First-principles data

Crystal & Symmetry & Case & experimental value & Method & Remark & Result \\
\hline
B1 niobium carbide & - & (110) plane strained biaxially by +1.6%, remaining dimensions unchanged & - & DFT-HSE06 & - & DOS near EF (about ±0.2 eV) 0.303 states/eV per atom; average band velocity magnitude at EF 9.874 10⁵ m/s \\
Ge5Si5C2 & P1 & - & - & DFT-r2SCAN & - & a 3.642 Å; lattice constant b 6.429 Å; c 9.719 Å \\
NaAlPO₄F & C2/c & substitutional Si impurity at the P site (Si(P)), 1 out of 4 & - & DFT-r2SCAN & - & calculated largest spacing between adjacent energy levels near the Fermi level 6.199 eV; calculated HOMO-LUMO gap 0.258 eV \\
PbSb₂Te₄ & R3̄m & - & - & HSE06+D3 & - & calculated bandgap 0.4 eV \\
Bi₂NiRhO₆ & P2₁/c & - & - & r²SCAN+U & - & mean Bader charge on bismuth atoms 2.00 e; mean Bader charge on nickel atoms 1.34 e; mean Bader charge on rhodium atoms 1.49 e; mean Bader charge on oxygen atoms -1.14 e \\
wulfenite (PbMoO4) & I41/a & - & shear modulus = 24 GPa, Young's modulus = 66 GPa, Poisson's ratio = 0.35, C11 = 108 GPa (wulfenite, single crystal, 298 K), C12 = 63.2 GPa (experiment of Gabrielyan 1975), C13 = 51 GPa (wulfenite, single crystal, 298 K) & optB88-vdW & - & G_iso 26.7 GPa; tensile modulus (isotropic) 71.4 GPa; orientation-averaged Poisson's ratio 0.337; C11 111 GPa; C12 67.2 GPa; C13 52.7 GPa \\
TiW(101̄) surface & P2₁/m & Ti₂W-terminated, with TiW₂ beneath & - & DFT-r2SCAN & - & isotropic surface stress f (tensile positive) 1.7 N/m \\
orthorhombic PtSi (101) with a rhombohedral Bi (011̄2) overlayer & - & - & - & r²SCAN+rVV10 & - & work per unit area to separate the interface into two free surfaces 1.46 J m⁻²; minimum interfacial distance 2.76 Å; work function difference (Bi minus PtSi) -1.06 eV \\
AgCd₂GaSe₄ & I4̄2m & - & - & r²SCAN+rVV10 & - & mean on-site force constant Φii of Ag 48 N/m; mean on-site force constant Φii of Cd 90 N/m; mean on-site force constant Φii of Ga 154 N/m; mean on-site force constant Φii of Se 128 N/m \\
La₃NiRh₆Pt₂ & R3̄m & - & - & DFT-r2SCAN & - & interband contribution to ε2 at 3 eV 17; interband contribution to ε2 at 5 eV 8.9 \\
Ag₂ZnSiSeTe₃ & Cm & - & - & DFT-PBEsol & - & polycrystalline shear modulus in the Voigt-Reuss-Hill approximation 16.68 GPa; E_Hill 45.20 GPa; Voigt-Reuss-Hill Poisson ratio ν_VRH 0.355; longitudinal sound velocity vl (polycrystalline) 3.576 km s⁻¹; polycrystalline transverse sound velocity 1.697 km s⁻¹; elastic Debye temperature θD 188.0 K \\
NbBeB & P6₃/mmc & - & - & DFT-r2SCAN & - & ΔEf -0.7 eV atom⁻¹ \\
SrAu₂(SO₄)₄ & C2/c & - & - & DFT-r2SCAN & - & Fröhlich α (holes) 6.56; average longitudinal optical (LO) phonon energy 49 meV \\
Ba₄Mn₃ZrO₁₂ & R3̄m & absolute temperature 300 K & - & r²SCAN+U & - & heat-carrier mean free path (median) 34 nm; median speed of heat-carrying phonons 3.0 km s⁻¹; median τph (heat carriers) 12 ps \\
C₄H₅N₅O₄ & Pc & - & - & r²SCAN+rVV10 shifted to the HSE06 gap & - & 589 nm refractive index for polarization 39° off the c-axis 1.52; refractive index for 589 nm light polarised at an angle of 48° to the a-axis 2.20; refractive index at 589 nm for light polarized along b 2.76 \\
MgLaNO(100) surface & Pca2₁ & slab thickness = 11.4 Å & - & r²SCAN+D3(BJ)-ATM & - & E_surf 1.0 J m⁻² \\
WTe₃O₁₂ & P1̄ & - & - & r²SCAN+rVV10 & - & mass per unit volume 6.81 g/cc; formation energy ΔEcp relative to the most competing phases 10 meV atom⁻¹; cohesive energy 4.46 eV atom⁻¹ \\
PbCu2O2 & I41/amd & - & PbCu2O2 (C2/c): band gap = 1.7 eV (powder, optical measurement) & DFT-HSE06 & - & calculated minimum direct band gap 2.016 eV \\
Cu₂MgSiS₄ & I4̄2m & - & - & DFT-r2SCAN & - & distance between the nearest silicon and sulfur atoms 2.14 Å; distance between the nearest copper and sulfur atoms 2.30 Å; distance between the nearest magnesium and sulfur atoms 2.46 Å \\
KNpF₆ & Fm3̄m & - & - & DFT-r2SCAN & - & calculated smallest direct band-gap energy Eg,dir 1.33 eV; calculated Eg (with SOC) 1.15 eV \\
Al₃BN₂P₂ & P4̄m2 & under 12 GPa & - & DFT-HSE06 & - & calculated bandgap 0.9 eV \\
potassium tetrafluoromanganate(II) & Fmmm & - & K2MnF4 (phase not stated): ordered moment = 4.54 μB (for Mn, 4.2 K, neutron diffraction) & DFT-PBEsol & - & maximum local spin moment 4.377 Bohr magnetons \\
VSF₃ & P2₁/c & - & - & r²SCAN+U & - & mean Bader charge on vanadium atoms 2.06 e; mean Bader charge on sulfur atoms 0.07 e; mean Bader charge on fluorine atoms -0.71 e \\
CaBi₄O₉ & P2/c & hole carriers & - & HSE06 + spin-orbit coupling & - & largest ratio of power factor to scattering time at 300 K 9.6 ×10¹⁰ W/(m K² s); largest ratio of power factor to scattering time at 600 K 17 ×10¹⁰ W/(m K² s); largest ratio of power factor to scattering time at 900 K 22 ×10¹⁰ W/(m K² s) \\
Ga₇P₂As₄Sb & R3m & - & - & r²SCAN+rVV10 & doubtful: the gap is so narrow that the bands may be inverted & hole eff. mass (directional harmonic avg.) 0.169 m₀ \\
SrPdO₃ & P6₃mc & - & - & DFT-r2SCAN & - & ΔE_hull 33 meV atom⁻¹; cohesive energy 4.48 eV atom⁻¹; mass per unit volume 5.77 g/cc \\
Rb2InAcCl6 & P21/c & - & - & r²SCAN+rVV10 & - & calculated bandgap 3.9 eV \\
Li3NpO4 & Fmmm & - & - & N12 & doubtful: it includes the strain energy of another functional's geometry & ΔEf -2.4 eV atom⁻¹ \\
Rh₃S₄ & Fd3̄m & - & - & DFT-r2SCAN & - & electronic DOS at the Fermi energy 0.34 per eV per atom \\
IrRh₅Al₆ & C2/m & substitutional Zn impurity at the Al site (Zn(Al)) (next to 2 Ir and 6 Rh), 1 out of 18 & - & BEEF-vdW & doubtful: it includes the strain energy of another functional's geometry & substitutional energy 0.9 eV \\
Sr₂La₂CoFeO₈ & Pm & - & - & r²SCAN+U & - & effective mass of electrons 3.00 m₀ \\
Fe₃CoNi(112̄0) surface & R3m & slab thickness = 3.7 Å & - & DFT-PBEsol & not the ground state & work function Φ 4.3 eV \\